Simulation summary

| formula | space group | theory | vibrational contribution to the entropy at T = 298 K at the HSE06 level [J/(mol K)] | HSE06 harmonic constant-volume heat capacity CV at 298 K [J/(mol K)] | upper-to-lower edge frequency ratio of the lowest phonon band gap (HSE06, 1 if no gap) | maximum HSE06 phonon frequency at Γ (no NAC) [cm-1] | frequency of the most unstable phonon mode in HSE06 (negative, or 0 if all modes are stable) [cm-1] | HSE06 frequency of the softest zone-centre optic mode (negative when imaginary) [cm-1] | expt. |
|---|---|---|---|---|---|---|---|---|---|
| half-Heusler LiZnAs | F-43m, No. 216 | harmonic phonons in HSE06 (as a correction to r2SCAN's) | 88.8 | 68.1 | 1.04 | 326 | 0 | 180 | - |
| MgSn₂O₅ | Cmcm, No. 63 | harmonic phonons in HSE06 (as a correction to r2SCAN's) | 143.2 | 148.8 | 1 | 763 | 0 | 87 | - |
| inverse spinel MgIn₂O₄ | Imma, No. 74 | harmonic phonons in HSE06 (as a correction to r2SCAN's) | 133.7 | 135.8 | 1.02 | 677 | 0 | 113 | - |
| Cr₂TeO₆ | P4₂/mnm, No. 136 | harmonic phonons in HSE06 (as a correction to r2SCAN's, with PBEsol+U's Born charges) | 124.2 | 153.9 | 1.17 | 811 | 0 | 140 | - |
| MgFeCrO₄ | Imma, No. 74 | harmonic phonons in HSE06 (as a correction to r2SCAN's, with PBEsol+U's Born charges) | 104.3 | 127.4 | 1.03 | 681 | 0 | 153 | - |
| β-BeO | - | harmonic phonons in HSE06 (as a correction to r2SCAN's) | 14.2 | 25.4 | 1 | 1000 | 0 | 193 | BeO (bromellite, P63mc): highest zone-centre phonon = 1097 cm⁻¹ (Raman); BeO (hexagonal, P63mc): standard entropy = 3.37 cal/(mol K), heat capacity = 25.8 J/(mol K) (ceramic, 99.5% pure) |
| rock-salt SrO | - | harmonic phonons in HSE06 (as a correction to r2SCAN's) | 55.0 | 44.8 | 1 | 207 | 0 | 207 | standard entropy = 55.52 J/(mol K) (298 K), heat capacity = 10.8 cal/(mol K) (298 K), highest zone-centre phonon = 224.2 cm⁻¹ (TO mode) |
| Ca₄Nb₂O₉ | P-3c1, No. 165 | harmonic phonons in HSE06 (as a correction to r2SCAN's) | 286 | 291 | 1 | 781 | 0 | 76 | - |
| K₃EuV₂O₈ | P2₁/m, No. 11 | harmonic phonons in HSE06 (with PBEsol+U's Born charges) | 368 | 276 | 1.19 | 947 | 0 | 41 | - |
| Ba₃Ti₂O₇ | Fmm2, No. 42 | harmonic phonons in HSE06 (as a correction to r2SCAN's) | 277 | 246 | 1.05 | 631 | 0 | 79 | - |
| wolframite NiWO₄ | - | harmonic phonons in HSE06 (as a correction to r2SCAN's, with PBEsol+U's Born charges) | 106.8 | 109.2 | 1 | 915 | 0 | 96 | standard entropy = 119.3 J/(mol K) (298.15 K, adiabatic calorimetry), heat capacity = 121.6 J/(mol K) (298 K), highest zone-centre phonon = 891 cm⁻¹ (wolframite, monoclinic, powder, Raman) |
| CaAl2O4 | P21/m | harmonic phonons in HSE06 (as a correction to r2SCAN's) | 90.3 | 119.7 | 1 | 751 | 0 | 153 | CaAl2O4 (P21/c): standard entropy = 114.22 J/(mol K) (298 K), heat capacity = 120.8 J/(mol K) (298.15 K) |
| AlSiO₃ | P-31m, No. 162 | harmonic phonons in HSE06 (as a correction to r2SCAN's) | 53.0 | 76.5 | 1.1 | 944 | 0 | 275 | - |
| langasite-type Sr₃Ga₃TaSi₂O₁₄ | - | harmonic phonons in HSE06 (as a correction to r2SCAN's) | 458 | 416 | 1.02 | 1007 | 0 | 61 | - |
| Cu3Mg2SbO6 | R-3c | harmonic phonons in HSE06 (as a correction to r2SCAN's) | 238 | 228 | 1.01 | 771 | 0 | 52 | - |
| Sr₆CaSn(BO₃)₆ | R-3, No. 148 | harmonic phonons in HSE06 (as a correction to r2SCAN's) | 621 | 544 | 1.02 | 1370 | 0 | 80 | - |